According to DFT-r2SCAN, LiSr2Be2AlO6 (P-3m1) has a ρ of 4.15 g cm⁻³, a decomposition energy ΔE$_d$ (compound minus competing phases) of 142 meV/atom and an E$_{coh}$ per atom of 5.63 eV per atom. At the DFT-r2SCAN level, Te$_4$S (No. 154) shows a ρ of 5.27 g cm⁻³, a decomposition energy ΔE$_d$ (compound minus competing phases) of 23 meV/atom and an E$_{coh}$ per atom of 2.38 eV per atom. According to DFT-PBEsol, CsTiBr3 (P63/mmc) has a ρ of 4.659 g cm⁻³, an average nearest-neighbour interatomic distance of 2.845 Å, a cell length a of 7.693 Å, a lattice constant c of 5.848 Å and a ⟨d⟩ from the Ti site to its 6 NNs of 2.634 Å. Experimentally, it has a = 7.656, c = 6.357 Å (diffraction). At the DFT-r2SCAN level, KCuSi2 (Ama2) shows a ρ of 2.58 g cm⁻³, a decomposition energy ΔE$_d$ (compound minus competing phases) of 69 meV/atom and an E$_{coh}$ per atom of 3.55 eV per atom. At the DFT-r2SCAN level, MoReO$_6$ (No. 225) shows a ρ of 5.87 g cm⁻³, a decomposition energy ΔE$_d$ (compound minus competing phases) of 24 meV/atom, an E$_{coh}$ per atom of 5.67 eV per atom and a Fermi-level density of states of 0.16 per eV per atom. According to DFT-r2SCAN, Mn5RhPd2 (I4/mmm) has a ρ of 8.32 g cm⁻³, an E$_{coh}$ per atom of 4.07 eV per atom and a Fermi-level density of states of 0.47 per eV per atom. At the r2SCAN+U level, Fe$_3$F$_8$·2H$_2$O (No. 12) shows a ρ of 3.19 g cm⁻³ and a decomposition energy ΔE$_d$ (compound minus competing phases) of -2 meV/atom. At the DFT-PBE level, HfSe2 (Pnnm) shows a ρ of 7.29 g cm⁻³, a decomposition energy ΔE$_d$ (compound minus competing phases) of 153 meV/atom and an E$_{coh}$ per atom of 5.07 eV per atom. Experimentally, HfSe2 (P-3m1) has a density of 7.46 g/cm³. According to DFT-PBEsol, Zr$_3$Nb$_2$GaAl$_3$ (No. 193) has a ρ of 6.22 g cm⁻³ and a Fermi-level density of states of 0.72 per eV per atom. At the r2SCAN+U level, BeCrCl$_4$ (No. 132) shows a ρ of 1.98 g cm⁻³ and a decomposition energy ΔE$_d$ (compound minus competing phases) of 45 meV/atom. At the DFT-r2SCAN level, Co3Si2O5(OH)4 (P31m) shows a ρ of 3.51 g cm⁻³, a decomposition energy ΔE$_d$ (compound minus competing phases) of 15 meV/atom and an E$_{coh}$ per atom of 4.98 eV per atom. According to optB86b-vdW, SrAg4Bi2 (R-3m) has a ρ of 9.21 g cm⁻³, a decomposition energy ΔE$_d$ (compound minus competing phases) of 68 meV/atom and a Fermi-level density of states of 0.17 per eV per atom. At the DFT-r2SCAN level, CoP$_2$ (No. 58) shows a ρ of 5.16 g cm⁻³, a decomposition energy ΔE$_d$ (compound minus competing phases) of 36 meV/atom, an E$_{coh}$ per atom of 4.32 eV per atom and a Fermi-level density of states of 0.28 per eV per atom. Experiment gives CoP2 (monoclinic, P21/c) a density of 5.08 g/cm³ (300 K). At the r2SCAN+rVV10 level, La2H3 (P-3m1) shows a ρ of 5.70 g cm⁻³, a decomposition energy ΔE$_d$ (compound minus competing phases) of 93 meV/atom, an E$_{coh}$ per atom of 3.68 eV per atom and a Fermi-level density of states of 0.48 per eV per atom. At the DFT-r2SCAN level, MgNbO$_3$F (No. 7) shows a ρ of 4.47 g cm⁻³, a decomposition energy ΔE$_d$ (compound minus competing phases) of 70 meV/atom and an E$_{coh}$ per atom of 6.06 eV per atom. According to DFT-r2SCAN, AlRuO$_4$ (No. 12) has a ρ of 5.47 g cm⁻³, a decomposition energy ΔE$_d$ (compound minus competing phases) of 27 meV/atom and an E$_{coh}$ per atom of 5.51 eV per atom. At the r2SCAN+U level, Nd$_2$CoPtO$_6$ (No. 14) shows a ρ of 8.62 g cm⁻³ and a decomposition energy ΔE$_d$ (compound minus competing phases) of -30 meV/atom. According to DFT-r2SCAN, B$_2$CN$_2$ (No. 160) has a ρ of 3.50 g cm⁻³ and an E$_{coh}$ per atom of 6.89 eV per atom. According to r2SCAN+rVV10, GeAs$_2$Te$_4$ (No. 166) has a ρ of 6.32 g cm⁻³, a decomposition energy ΔE$_d$ (compound minus competing phases) of 22 meV/atom and an E$_{coh}$ per atom of 2.89 eV per atom. When GeAs2Te4 (R-3m) is measured, the density is 6.26 g/cm³ (trigonal, X-ray density). According to DFT-PBE, BeB$_4$ (No. 58) (no spin) has a ρ of 2.50 g cm⁻³, an E$_{coh}$ per atom of 5.62 eV per atom and a Fermi-level density of states of 0.13 per eV per atom. When BeB4 (tetragonal) is measured, the density is 2.57 g/cm³ (300 K, pycnometric). At the DFT-r2SCAN level, Al$_2$CTe (No. 122) shows a ρ of 4.31 g cm⁻³ and an E$_{coh}$ per atom of 4.53 eV per atom. According to DFT-PBE, BaIrAl$_4$Si$_2$ (No. 123) has a ρ of 5.30 g cm⁻³, an E$_{coh}$ per atom of 4.55 eV per atom and a Fermi-level density of states of 0.28 per eV per atom. At the r2SCAN+U level, MnTi$_2$O$_4$ (No. 88) shows a ρ of 4.38 g cm⁻³ and a decomposition energy ΔE$_d$ (compound minus competing phases) of -6 meV/atom. Experiment gives MnTi2O4 (spinel, Fd-3m) a density of 4.37 g/cm³ (pycnometry). According to r2SCAN+U, CsO$_2$ (No. 62) has a ρ of 3.86 g cm⁻³. In experiments on CsO2 (tetragonal, I4/mmm), the density is 3.8 g/cm³. According to r2SCAN+rVV10, K4CdAs2 (R-3m) has a ρ of 2.64 g cm⁻³, a decomposition energy ΔE$_d$ (compound minus competing phases) of -27 meV/atom and an E$_{coh}$ per atom of 2.12 eV per atom. At the DFT-r2SCAN level, NiMn$_2$Se$_4$ (No. 227) shows a ρ of 5.74 g cm⁻³, a decomposition energy ΔE$_d$ (compound minus competing phases) of 15 meV/atom, an E$_{coh}$ per atom of 3.69 eV per atom and a Fermi-level density of states of 0.48 per eV per atom. At the vdW-DF-cx level, Pa$_2$NTe$_2$ (No. 164) shows a ρ of 9.84 g cm⁻³, a decomposition energy ΔE$_d$ (compound minus competing phases) of 236 meV/atom and a Fermi-level density of states of 1.22 per eV per atom. According to DFT-r2SCAN, La$_2$Cu$_9$Zn$_8$ (No. 166) has a ρ of 8.01 g cm⁻³, a decomposition energy ΔE$_d$ (compound minus competing phases) of 25 meV/atom, an E$_{coh}$ per atom of 3.08 eV per atom and a Fermi-level density of states of 0.47 per eV per atom. At the DFT-PBE level, YIrGa$_2$ (No. 63) shows a ρ of 9.38 g cm⁻³, a decomposition energy ΔE$_d$ (compound minus competing phases) of 5 meV/atom, an E$_{coh}$ per atom of 4.95 eV per atom and a Fermi-level density of states of 0.67 per eV per atom. According to r2SCAN+rVV10, Mg5TaO3N3 (P31m) has a ρ of 4.33 g cm⁻³, a decomposition energy ΔE$_d$ (compound minus competing phases) of 147 meV/atom and an E$_{coh}$ per atom of 5.42 eV per atom. According to DFT-r2SCAN, CsAgO (No. 63) has a ρ of 4.74 g cm⁻³ and an E$_{coh}$ per atom of 2.96 eV per atom. In experiments on CsAgO (KAgO type, I-4), the density is 5.1 g/cm³ (directly measured density). According to DFT-r2SCAN, BaY$_2$PdO$_5$ (No. 127) has a ρ of 6.68 g cm⁻³, a decomposition energy ΔE$_d$ (compound minus competing phases) of -2 meV/atom and an E$_{coh}$ per atom of 6.13 eV per atom.